DFT results

Within PET-OMAD-S (machine-learned potential), SnHfO<sub>3</sub> (P2<sub>1</sub>/m) is found to have a lowest zone-centre optic mode frequency (negative when imaginary) of 71.22 cm^-1, a mean linear thermal expansivity at 300 K of 9.585 ppm/K, a Grüneisen parameter at 300 K of 1.043, a heat capacity at constant pressure (300 K) of 101.70 J/(mol K) and a 298.15 K entropy of 114.40 J/(mol K).
Within DFT (r2SCAN), SrPuGe (P4/nmm) is found to have an energy above hull (E<sub>hull</sub>) of 28 meV per atom, a cohesive energy of 3.59 eV atom⁻¹, a DOS(E<sub>F</sub>) of 1.01 per eV per atom, an unenhanced Sommerfeld coefficient γ of 7.17 mJ/(mol K²), a density ρ of 7.62 g/cm^3 and an energy of formation including the spin-orbit interaction of -0.601 eV atom⁻¹.
ScAu<sub>4</sub> (I4/m) was studied in DFT (r2SCAN), where its energy above hull (E<sub>hull</sub>) equals 0.0 meV per atom, its cohesive energy equals 4.13 eV atom⁻¹, its DOS(E<sub>F</sub>) equals 0.29 per eV per atom, its unenhanced Sommerfeld coefficient γ equals 3.40 mJ/(mol K²), its density ρ equals 15.62 g/cm^3 and its energy of formation including the spin-orbit interaction equals -0.597 eV atom⁻¹. Experimentally, it has a formation enthalpy of -286.5 kJ/mol (high-temperature direct synthesis calorimetry).
Within PBEsol+DMFT, MgTi<sub>2</sub>O<sub>4</sub> (Fd-3m) (uniaxial [001] strain of +1%) is found to have a linear specific heat coefficient γ of 20.496 mJ/(mol K²).
ErCuAs<sub>2</sub> (P4/nmm) was studied in DFT (r2SCAN), where its energy above hull (E<sub>hull</sub>) equals 0.0 meV per atom, its DOS(E<sub>F</sub>) equals 0.19 per eV per atom, its unenhanced Sommerfeld coefficient γ equals 1.80 mJ/(mol K²) and its density ρ equals 8.66 g/cm^3.
Sc<sub>2</sub>CrRe<sub>3</sub> (R-3m) was studied in DFT (r2SCAN), where its energy above hull (E<sub>hull</sub>) equals 19 meV per atom, its cohesive energy equals 5.96 eV atom⁻¹, its DOS(E<sub>F</sub>) equals 0.48 per eV per atom, its unenhanced Sommerfeld coefficient γ equals 6.78 mJ/(mol K²), its density ρ equals 11.55 g/cm^3 and its energy of formation including the spin-orbit interaction equals -0.259 eV atom⁻¹.
Within DFT (r2SCAN), Zr<sub>2</sub>Pd<sub>9</sub>Te (P4/mmm) is found to have an energy above hull (E<sub>hull</sub>) of 29 meV per atom, a cohesive energy of 4.85 eV atom⁻¹, a DOS(E<sub>F</sub>) of 0.47 per eV per atom, an unenhanced Sommerfeld coefficient γ of 13.4 mJ/(mol K²), a density ρ of 10.75 g/cm^3 and an energy of formation including the spin-orbit interaction of -0.634 eV atom⁻¹.
Cd<sub>2</sub>SeTe (P3m1) was studied in DFT (r2SCAN), where its 298.15 K entropy equals 182.68 J/(mol K).
Within DFT (r2SCAN), Ca2SF2 (P-3m1) is found to have a C<sub>v</sub>(50 K) of 15.0 J/(mol K), a C<sub>v</sub>(100 K) of 57.0 J/(mol K), a C<sub>v</sub>(200 K) of 99.0 J/(mol K), a C<sub>v</sub>(298 K) of 112.0 J/(mol K), a C<sub>v</sub>(600 K) of 121.5 J/(mol K) and a C<sub>v</sub>(1000 K) of 123.5 J/(mol K).
LaMgCu (C2/m) was studied in DFT (r2SCAN), where its energy above hull (E<sub>hull</sub>) equals 24 meV per atom, its cohesive energy equals 3.33 eV atom⁻¹, its DOS(E<sub>F</sub>) equals 0.78 per eV per atom, its unenhanced Sommerfeld coefficient γ equals 5.49 mJ/(mol K²) and its density ρ equals 5.10 g/cm^3.
germanium dioxide (GeO2) (Pna2<sub>1</sub>) was studied in DFT (r2SCAN), where its vibrational entropy at 50 K equals 6.0 J/(mol K), its vibrational entropy at 100 K equals 17.1 J/(mol K), its vibrational entropy at 200 K equals 39.3 J/(mol K), its vibrational entropy at 298 K equals 57.9 J/(mol K), its vibrational entropy at 600 K equals 99.9 J/(mol K) and its vibrational entropy at 1000 K equals 135.3 J/(mol K). When GeO2 (phase not stated) is measured, the standard entropy is 39.7 J/(mol K) (298 K).
amorphous Sb<sub>54</sub>Te<sub>46</sub> was studied in r²SCAN+rVV10 (remark: a learned potential made the glass), where its lattice vibrational entropy at 300 K equals 6.04 k_B per atom and its zero-point energy (ZPE) equals 17.0 meV per atom.
Within DFT (r2SCAN), Zr<sub>4</sub>Pd<sub>2</sub>In<sub>5</sub> (P2/m) is found to have an energy above hull (E<sub>hull</sub>) of 52 meV per atom, a cohesive energy of 4.42 eV atom⁻¹, a DOS(E<sub>F</sub>) of 0.47 per eV per atom, an unenhanced Sommerfeld coefficient γ of 12.2 mJ/(mol K²) and a density ρ of 8.24 g/cm^3.
Within DFT (r2SCAN), ScZr2As (Cmcm) is found to have an energy above hull (E<sub>hull</sub>) of 39 meV per atom, a cohesive energy of 5.37 eV atom⁻¹, a DOS(E<sub>F</sub>) of 0.54 per eV per atom, an unenhanced Sommerfeld coefficient γ of 5.08 mJ/(mol K²) and a density ρ of 5.94 g/cm^3.
Ba5OSe4 (I4) was studied in r²SCAN+rVV10, where its C<sub>v</sub>(50 K) equals 130 J/(mol K), its C<sub>v</sub>(100 K) equals 202 J/(mol K), its C<sub>v</sub>(200 K) equals 235 J/(mol K), its C<sub>v</sub>(298 K) equals 243 J/(mol K), its C<sub>v</sub>(600 K) equals 248 J/(mol K) and its C<sub>v</sub>(1000 K) equals 249 J/(mol K).
Hf<sub>4</sub>V<sub>2</sub>CN (P-3m1) was studied in PBEsol+DMFT, where its linear specific heat coefficient γ equals 51.184 mJ/(mol K²).
strontium oxide (SrO) (P6<sub>3</sub>/mmc) (from an initial WZ structure) was studied in DFT (r2SCAN), where its 298.15 K entropy equals 53.36 J/(mol K). Experimentally, SrO (cubic, Fm-3m) has a standard entropy of 55.5 J/(mol K) (298 K).
Zr<sub>2</sub>CoIr<sub>3</sub>In<sub>2</sub> (C222) (+1% (010) biaxial strain) was studied in PBEsol+DMFT, where its linear specific heat coefficient γ equals 11.384 mJ/(mol K²).
Within PBEsol+DMFT, RhSn<sub>2</sub> (I4/mcm) (+1% (110) biaxial strain) is found to have a linear specific heat coefficient γ of 3.024 mJ/(mol K²).
Within DFT (r2SCAN), Ti2TaB (Cmcm) is found to have an energy above hull (E<sub>hull</sub>) of 90 meV per atom, a cohesive energy of 6.25 eV atom⁻¹, a DOS(E<sub>F</sub>) of 0.83 per eV per atom, an unenhanced Sommerfeld coefficient γ of 7.84 mJ/(mol K²), a density ρ of 8.42 g/cm^3 and an energy of formation including the spin-orbit interaction of -0.369 eV atom⁻¹.
Pd<sub>4</sub>In<sub>3</sub>Ga<sub>4</sub> (Immm) was studied in DFT (r2SCAN), where its energy above hull (E<sub>hull</sub>) equals 111 meV per atom, its cohesive energy equals 3.58 eV atom⁻¹, its DOS(E<sub>F</sub>) equals 0.35 per eV per atom, its unenhanced Sommerfeld coefficient γ equals 9.0 mJ/(mol K²) and its density ρ equals 8.92 g/cm^3.
RuPt (P4/mmm) was studied in DFT (PBEsol), where its mean linear thermal expansivity at 300 K equals 7.699 ppm/K, its Grüneisen parameter at 300 K equals 2.543, its heat capacity at constant pressure (300 K) equals 50.28 J/(mol K) and its 298.15 K entropy equals 69.18 J/(mol K).
Within DFT (r2SCAN), Y<sub>6</sub>Cu<sub>2</sub>In (Immm) is found to have an energy above hull (E<sub>hull</sub>) of 11 meV per atom, a cohesive energy of 4.15 eV atom⁻¹, a DOS(E<sub>F</sub>) of 0.75 per eV per atom, an unenhanced Sommerfeld coefficient γ of 16.02 mJ/(mol K²) and a density ρ of 5.35 g/cm^3.
C15 TaCr<sub>2</sub> was studied in DFT (r2SCAN), where its vibrational entropy at 50 K equals 5.4 J/(mol K), its vibrational entropy at 100 K equals 22.5 J/(mol K), its vibrational entropy at 200 K equals 57.6 J/(mol K), its vibrational entropy at 298 K equals 83.4 J/(mol K), its vibrational entropy at 600 K equals 133.2 J/(mol K) and its vibrational entropy at 1000 K equals 171.0 J/(mol K). In experiments on it, the standard entropy is 88.1 J/(mol K) (cubic, 298 K).